Simulation summary

We ran r2SCAN+U+rVV10 on K2Cu2Cl5 (Ima2) and found that its E above hull is 17 meV atom⁻¹, its density of states at the Fermi energy is 0.29 per eV per atom, its unrenormalized Sommerfeld coefficient γ0 is 6.03 mJ/(mol K²) and its ρ_calc is 2.88 g/cm³. We ran PBEsol+DMFT on Al3NbTi2 (P-3m1, #164) and found that its electronic specific heat coefficient Cel/T is 8.442 mJ/(mol K²). When RuS2 (Pa-3) at ambient pressure is measured, the heat capacity is 60.81 J/(mol K) (powder, 298.15 K, adiabatic calorimetry). When RuS2 (cubic, Pa-3) at ambient pressure is measured, the standard entropy is 48 J/(mol K) (298 K). When pyrite-type RuS2 (Pa-3) (at 6 GPa) is calculated with r²SCAN, the lowest Γ-point phonon frequency excluding acoustic modes (imaginary reported as negative) is 183.5 cm⁻¹, the direction-averaged CLTE at 300 K is 5.420 ppm/°C, the macroscopic Grüneisen parameter at 300 K is 1.473, the heat capacity at constant pressure (300 K) is 61.41 J/(mol K) and the entropy S at T = 298.15 K is 53.97 J/(mol K). When a (110) slab of L21 InPd2Gd (7.1 Å film) is calculated with PBEsol+DMFT, the electronic specific heat coefficient Cel/T is 5.264 mJ/(mol K²).